Crystal, Symmetry, System, Method, Result, experiment
"lead titanate–Ba0.5Sr0.5TiO3 heterointerface, pseudomorphic on PbTiO3(001)", -, -, a dielectric-dependent hybrid + SOC, valence band offset E_v(PbTiO3) − E_v(Ba0.5Sr0.5TiO3) 0.806 eV; computed band gap E_g of PbTiO3 2.467 eV; computed band gap E_g of Ba0.5Sr0.5TiO3 3.290 eV, -
AuPtSc2Ge2, "P3m1, no. 156", -, r²SCAN, shear modulus of elasticity 50.9 GPa; Young's modulus (Y) 134 GPa; Poisson's ratio σ 0.32; crystallographic density D_x 9.60 g/cc; bulk modulus 121 GPa; universal anisotropy index A^U 0.60, -
CaP3NOF18, "P1, no. 1", -, r2SCAN+rVV10, computed VBM–CBM gap 2.53 eV, -
RhBi4, P4/nbm, -, r2SCAN+rVV10, bulk modulus B 68 GPa, -
Sb4Se3S3, "P2_1/m, no. 11", -, HSE06 + SOC, "thermopower S (undoped, best-conducting direction, 900 K) -673 μV K⁻¹; thermoelectric power of the undoped crystal along its second-best conducting axis at 900 K -168 μV K⁻¹; Seebeck coefficient S of the undoped material at 900 K along the principal axis of lowest conductivity -109 μV K⁻¹", -
AuY4O7, "C2/m, no. 12", -, r²SCAN, crystallographic density D_x 6.70 g/cc, -
"cubic lithium bromide (100)/cubic magnesium stannide (110) junction, fit 2", -, -, r2SCAN+rVV10 with HSE06 band edges, valence band offset E_v(LiBr) − E_v(Mg2Sn) -3.91 eV; conduction band offset E_c(LiBr) − E_c(Mg2Sn) 2.18 eV, -
ZrGaCsBr6, "P-31c, no. 163", -, r2SCAN+rVV10, EFG tensor eigenvalue V_zz for Cs -2.67 ×10²¹ V/m²; asymmetry parameter η of the Cs EFG tensor 0.00; modulus of the cesium nuclear quadrupole coupling e²Qq/h 0.222 MHz; highest-frequency Cs NQR line 0.048 MHz; EFG tensor eigenvalue V_zz for Ga 0.65 ×10²¹ V/m²; asymmetry parameter η of the Ga EFG tensor 0.00, -
SrK4Cl6, "R-3c, no. 167", -, r2SCAN+rVV10, modulus of the chlorine nuclear quadrupole coupling e²Qq/h 1.85 MHz; highest-frequency Cl NQR line 0.989 MHz, -
Si5C2Ge2Sn, "R3m, no. 160", -, LDA, density of electronic states g(E) within roughly 0.2 eV on either side of the Fermi level 0.252 states/eV per atom, -
TiKO2, "R-3m, no. 166", -, r²SCAN, crystallographic density D_x 3.93 g/cc; decomposition energy ΔE_d (compound minus competing phases) 103 meV/atom; cohesive energy (E_coh) 5.39 eV/atom; N(E_F) 0.22 per eV per atom, -
Pd4Y5Ge6, "Immm, no. 71", -, r²SCAN, interband part of Im ε(ω) at a photon energy of 3 eV 13; interband part of Im ε(ω) at a photon energy of 5 eV 8.9, -
CrTi4C5 (10-110) surface, "R-3m, no. 166", "CrTi4C5-terminated, with CrTi4C5 beneath", r²SCAN, surface energy γ 1.62 J/m^2, -
SrSiN2, "P2_1/c, no. 14", -, "MPB, on r2SCAN with the gap of HSE06", "minimum waveguide pitch (two guides, λ = 532 nm) 857 nm", -
IrMnTaTi, "F-43m, no. 216", -, PBEsol, elastic modulus C12 231.5 GPa; elastic modulus C44 85.20 GPa; largest atomic spin magnetic moment 0.234 μB; Voigt-Reuss-Hill Poisson ratio ν_VRH 0.401; longitudinal sound speed in the polycrystalline material 4.818 km/s; aggregate shear-wave velocity V_S 1.961 km/s, -
ZrGeTe4, "Cmc2_1, no. 36", -, HSE06+D3, unit-cell parameter a 3.932 angstrom; unit cell dimension b 15.402 angstrom; c 10.802 angstrom, "a = 3.979, b = 15.93, c = 10.996 Å (150 K, diffraction, on the paper's own axes)"